First-principles data

## Ca3(SO4)3·2H2O (C2)
r²SCAN results
cell volume per atom: 11.0 A^3/atom

## Sr2ScNbO6 (C2/m)
MACE-MPA-0+D3(BJ) (machine-learned potential) results
cell volume per atom: 13.3 A^3/atom

## orthorhombic CuGeO₃, +1% biaxial strain in the (001) plane
MACE-MPA-0+D3(BJ) (machine-learned potential) results
remark: not the ground state
cell volume per atom: 12.1 A^3/atom
lab value: unstrained CuGeO3 (Pmma): volume = 11.98 Å³/atom (diffraction)

## Al₂Eu₃P₄ (#15)
r²SCAN results
cell volume per atom: 23.5 A^3/atom

## ordered RbLiTe₀.₅Se₀.₅ (#99)
r2SCAN+rVV10 results
cell volume per atom: 28.9 A^3/atom

## Cu2MgSiS4 (Pmn21)
vdW-DF2 results
cell volume per atom: 20.5 A^3/atom
lab value: volume = 18.83 Å³/atom (293 K, diffraction)

## Mn₂Si₂O₇ (#12)
r2SCAN+U results
cell volume per atom: 11.1 A^3/atom

## Ag₂TeO₃ (#14)
HSE06 results
cell volume per atom: 16.1 A^3/atom
lab value: volume = 15.13 Å³/atom (diffraction)

## TiNbGe (P4/nmm)
r²SCAN results
cell volume per atom: 16.4 A^3/atom

## PtEu (#63)
PBEsol results
cell volume per atom: 23.0 A^3/atom

## AlCuSiTe₄ (#82)
r²SCAN results
cell volume per atom: 29.7 A^3/atom

## C₇H₆AgF₃N₂O₂ (#2)
r2SCAN+rVV10 results
cell volume per atom: 10.2 A^3/atom
lab value: volume = 10.90 Å³/atom (293 K, diffraction)